First-principles data

r2SCAN meta-GGA run on orthorhombic beta-AlLiO2 finished: volume per atom = 10.1 Å^3/atom [measured: AlLiO2 (P41212): volume = 10.52 Å³/atom (diffraction)]
r2SCAN+rVV10 run on Se3Th (P2_1/m) finished: C46 = 0.7 GPa
r2SCAN+SOC run on OScSe2Y (P4/nmm) finished: valence-band spin-splitting energy = 0.00 meV, linear spin-splitting coefficient for holes = 0.00 eV Å, CB spin splitting = 0.00 meV, spin-splitting coefficient α_CB = 0.00 eV Å
r2SCAN+SOC run on Al2Cu3GaSe6 (C2), hole carriers (remark: The undoped crystal's own electrons and holes change the coefficient by 10 μV/K or more up to 10¹⁸ per cm³ at 900 K, and the second set's often at heavier doping and lower temperature too. Those values hang on the gap, and on giving electrons and holes the same relaxation time. r2SCAN usually makes a gap too narrow. HSE06 gives these bands a gap of 1.87 eV) finished: 600 K Seebeck coefficient when doped to 1e+18 carriers per cubic centimeter = 654 uV/K, 600 K Seebeck coefficient when doped to 1e+19 carriers per cubic centimeter = 457 uV/K, 600 K Seebeck coefficient when doped to 1e+20 carriers per cubic centimeter = 271 uV/K, 600 K Seebeck coefficient when doped to 1e+21 carriers per cubic centimeter = 124 uV/K
r2SCAN+SOC run on Ga4Sb2SeSn (I-42m), free carriers (electrons) (remark: The undoped crystal's own electrons and holes change the coefficient by 10 μV/K or more up to 10¹⁸ per cm³ at 600 K and up to 10¹⁹ at 900 K, and the second set's often at heavier doping and lower temperature too. Those values hang on the gap, and on giving electrons and holes the same relaxation time. r2SCAN usually makes a gap too narrow. HSE06 gives these bands a gap of 0.59 eV) finished: 600 K Seebeck coefficient when doped to 1e+18 carriers per cubic centimeter = -274 uV/K, 600 K Seebeck coefficient when doped to 1e+19 carriers per cubic centimeter = -204 uV/K, 600 K Seebeck coefficient when doped to 1e+20 carriers per cubic centimeter = -94 uV/K
r2SCAN meta-GGA run on Cu2Ga2NiPdZr2 (P-4m2) finished: incompressibility = 153 GPa
r2SCAN+U run on AlCrCu2O4 (P-3m1) finished: hole effective mass m_h* in the (001) plane = 3.1 m₀, hole mass parallel to the c-axis = 24 m₀
r2SCAN meta-GGA run on L12 IrMn3 (Pm-3m), isolated Cr impurity (remark: it replaces Mn) finished: ΔH_sol at saturation = 0.08 eV, volume change = 0.3 Å³ per solute atom, magnetic moment of the solute atom = -3.1 μB
r2SCAN+rVV10 run on Al2BiGaS6 (C2/c) finished: average on-site force constant of Bi = 117 N/m, average on-site force constant of Ga = 180 N/m, average on-site force constant of Al = 198 N/m, average on-site force constant of S = 139 N/m
r2SCAN meta-GGA run on RuSi (Pnma) finished: shear modulus = 115 GPa, E-modulus = 297 GPa, Poisson's ratio ν = 0.29, density = 7.99 g/cc, bulk modulus −V(∂P/∂V) = 233 GPa, universal anisotropy = 0.17 [measured: RuSi (cubic): density = 8.246 g/cm³]
r2SCAN+rVV10 run on Ca3LaNi2 (C2/m) finished: slope of ln(magnetic moment) vs. ln(volume) = 0.02, bulk modulus −V(∂P/∂V) = 27.6 GPa
r2SCAN meta-GGA run on Cu3Ge4La2Zn (P-4m2) finished: incompressibility = 97 GPa